Formula & Symmetry & Case & lab value & Functional & Remark & Result \\
\hline
CaUSbO₂ & I4mm & - & - & r2SCAN & - & mean Bader effective charge QB of Ca 1.53 e; mean Bader effective charge QB of U 2.30 e; mean Bader effective charge QB of Sb -1.22 e; mean Bader effective charge QB of O -1.31 e \\
Mg₅SeS₄ & I4/mmm & Vac_S center, crystallographic site 4e, x/a = 0, y/b = 0, z/c = 0.1 & - & DD-RSH-CAM & further charges may be stable & (2+/+) thermodynamic transition level above the valence band edge 2.58 eV; (2+/+) thermodynamic transition level below the conduction band edge 1.53 eV; (+/0) thermodynamic transition level above the valence band edge 2.91 eV; (+/0) thermodynamic transition level below the conduction band edge 1.20 eV \\
Ca2PdAlO6 & P21/c & - & - & r2SCAN & - & orbital-resolved DOS at EF for Ca 3d (eV⁻¹ per Ca atom) 0.063; orbital-resolved DOS at EF for Pd 4d (eV⁻¹ per Pd atom) 1.15; orbital-resolved DOS at EF for Al 3p (eV⁻¹ per Al atom) 0.008; orbital-resolved DOS at EF for O 2p (eV⁻¹ per O atom) 0.67 \\
Cs2RbTaTe4 & I-42m & - & - & r²SCAN+rVV10 & - & Vzz at the Te nucleus 3.28 ×10²¹ V/m²; electric field gradient asymmetry η at the tellurium nucleus 0.19 \\
Ge₄Se₃S & P1̄ & for T = 300 K & - & r²SCAN+rVV10 & - & median group velocity of heat-carrying phonons along the direction of highest thermal conductivity 1.6 km s⁻¹; median lifetime of heat-carrying phonons along the direction of highest thermal conductivity 16 ps \\
barite-type barium chromate & - & ISPIN = 1 & BaCrO4 (Pnma): volume 15.38 Å³/atom (diffraction) & r²SCAN+U & - & volume 15.4 A^3/atom \\
CaRh2Si2 & I4/mmm & (100) surface, 4.0 Å film & - & r2SCAN & - & ⟨dNN⟩ 2.451 Å; geometric slab thickness excluding atomic radii 2.038 Å; shortest nearest-neighbor distance 2.313 Å \\
ScSbTe₃ & Pnma & - & - & r²SCAN+rVV10 & - & Δa/a0 in percent at a ΔV/V0 of 1% 0.27; percentage b-axis strain at 1% volumetric strain 0.19; percent c-axis strain at 1% volumetric strain 0.54 \\
TaNbMoCr & F4̄3m & - & - & r2SCAN & - & G-modulus 85.6 GPa; modulus of elasticity 223 GPa; Poisson's ratio (μ) 0.30; crystallographic density Dx 11 g cm⁻³; modulus of hydrostatic compression 191 GPa; AU 0.26 \\
Ca₂MgSbBi & Cmc2₁ & - & - & r2SCAN & - & a-axis lattice constant 4.692 Å; b 17.62 Å; c 7.407 Å \\
SrIrO₃ & R3̄c & - & - & r2SCAN & - & density of states at the Fermi energy 0.37 per eV per atom \\
CaCuP & P6₃/mmc & - & - & r2SCAN & - & rms atomic displacement of calcium per Cartesian direction at 0 K 0.050 Å; rms atomic displacement of copper per Cartesian direction at 0 K 0.045 Å; rms atomic displacement of phosphorus per Cartesian direction at 0 K 0.050 Å \\
Mo₆Co₇ μ phase & - & under uniaxial strain of +1.6% in the [0001] direction & - & r2SCAN & - & electronic density of states near the Fermi level (within about 0.4 eV) 1.098 states/eV per atom; spin polarization around the Fermi energy -22.09 %; maximum spin magnetic moment on a single atom 1.832 μ_B; strain energy 2.907 meV per atom; applied uniaxial stress (σ > 0 for tension) 4.567 GPa \\
C₁₇H₁₄Cl₂N₂O₂ & P1̄ & - & - & r²SCAN+rVV10 & - & distance between the nearest hydrogen and oxygen atoms 0.98 Å; distance between the nearest hydrogen and nitrogen atoms 1.03 Å; distance between the nearest carbon and hydrogen atoms 1.08 Å; distance between the nearest carbon and oxygen atoms 1.27 Å; distance between the nearest carbon and nitrogen atoms 1.32 Å; C–C nearest-neighbor distance 1.37 Å \\
spinel zinc gallate & Fd3̄m & Nb_Zn center, 1/4 substitution & - & r2SCAN & doubtful: the moment doesn't fit the electron count, so bands are partly filled on this k-mesh & net μ_spin per cell 2.125 μ_B; maximum spin magnetic moment on a single atom 1.133 μ_B \\
Cu₃Se₂ & R32 & - & Cu3Se2 (umangite, P-421m): density 6.604 g/cm³ (X-ray density) & r2SCAN & - & G-modulus 19.9 GPa; modulus of elasticity 54.8 GPa; Poisson's ratio (μ) 0.38; crystallographic density Dx 6.88 g cm⁻³; modulus of hydrostatic compression 73.1 GPa \\